First-principles data

WC predicts that ZnMnTe₂ (space group Cm) (in the CdMnTe₂ lattice) has a largest local magnetic moment (spin contribution) of 4.196 μ_B.
GGA-PBE predicts that the (001) facet of Na₄IrO₄ (space group I4/m) (4.8 Å thick) (remark: doubtful) has a largest local magnetic moment (spin contribution) of 1.655 μ_B.
LDA gives the (100) facet of alpha-copper metavanadate (space group P1̄) (6.7 Å thick) (remark: doubtful) a largest local magnetic moment (spin contribution) of 0.257 μ_B.
r²SCAN+rVV10 predicts that a Bi substitutional on Te (Bi_{Te}) (site 1 of 2) in a sheet of GeSb₂Se₂Te₂ (1 out of 8) has a largest local magnetic moment (spin contribution) of 0.095 μ_B.
RPBE predicts that Li2MgMn3O8 (space group R-3m) has a largest local magnetic moment (spin contribution) of 2.772 μ_B. In the lab, Li2MgMn3O8 (cation-ordered cubic spinel, P4332) shows an ordered moment of 3 μB (powder, for Mn, 1.8 K, SQUID magnetisation isotherm up to 7 T).
WC gives ZrCoSb (space group F4̄3m) (in the TiCoSb lattice) a largest local magnetic moment (spin contribution) of 0.000 μ_B.
r²SCAN predicts that CsCrF₄ (space group P6̄2m) has a largest local magnetic moment (spin contribution) of 2.850 μ_B.
r²SCAN gives a neutral Ge vacancy defect (v_{Ge}) (site 1 of 2) in Ge₅SiN₈ (space group I4̄) (28-site supercell) (remark: doubtful) a largest local magnetic moment (spin contribution) of 0.567 μ_B.